tetragonal Na$_{2}$PbP$_{4}$O$_{12}$ (space group P4/nbm, #125)
functional: HSE06
magnetic moment: 0.00 μB per atom

monoclinic GeSiN$_{2}$O (space group P2$_{1}$, #4)
functional: PBE+D3(BJ)
remark: doubtful: it includes the strain energy of another functional's geometry
formation energy: -1.11 eV per atom

Pd5InSi (space group P4/mmm)
functional: PBEsol
resistivity at 300 K of a square wire 8 nm wide: 19.9 μΩ cm

NaLiI2 (space group Pmc21)
functional: r2SCAN+rVV10
volume: 37.3 Å³ per atom

tetragonal TiTa$_{2}$NbN$_{4}$ (space group I-4m2, #119)
functional: r2SCAN
volume: 10.4 Å³ per atom

tetragonal ordered Hf$_{0.25}$Zr$_{0.75}$N (space group P4/mmm, #123)
functional: PBE
density of states within about 0.2 eV of the Fermi level: 0.320 states/eV per atom

tetragonal Tl$_{2}$PbCdTe$_{4}$ (space group I-42m, #121)
functional: r2SCAN+rVV10
bulk modulus: 26 GPa

Be5(BF4)2F8 (space group C2)
functional: r2SCAN
volume: 11.1 Å³ per atom

Li3Au (space group Fm-3m)
functional: PET-OMAD-S (machine-learned potential)
volume: 15.0 Å³ per atom
lab value: volume = 15.64 Å³/atom (diffraction)

hexagonal SrCdSi (space group P-6m2, #187)
functional: r2SCAN
elastic Debye temperature: 282.9 K

trigonal bismuth tellurochloride (space group P-3m1, #164)
functional: r2SCAN+rVV10
density: 6.22 g/cm³
cohesive energy: 2.83 eV/atom

In2Al2PSb3 (space group Pmm2), Sn substituting for In (next to 4 Sb), 25% Sn
functional: revPBE
calculated gap between filled and empty levels: 0.000 eV

cubic NaIn (space group Fd-3m, #227)
functional: MACE-MPA-0 (machine-learned potential)
lowest optical phonon at the zone centre (negative if imaginary): 91.27 cm⁻¹

orthorhombic BaMgGa (space group Pnma, #62)
functional: r2SCAN
remark: the magnetic order is undecided
magnetic moment: 0.09 μB per atom

VFe3Ni4 (space group Cmmm)
functional: r2SCAN+rVV10
density: 8.45 g/cm³
cohesive energy: 5.03 eV/atom
states at Fermi level: 0.568 per eV per atom

Gd2CuAuGe2 (space group Cm)
functional: r2SCAN
density: 9.72 g/cm³
cohesive energy: 4.65 eV/atom
states at Fermi level: 0.168 per eV per atom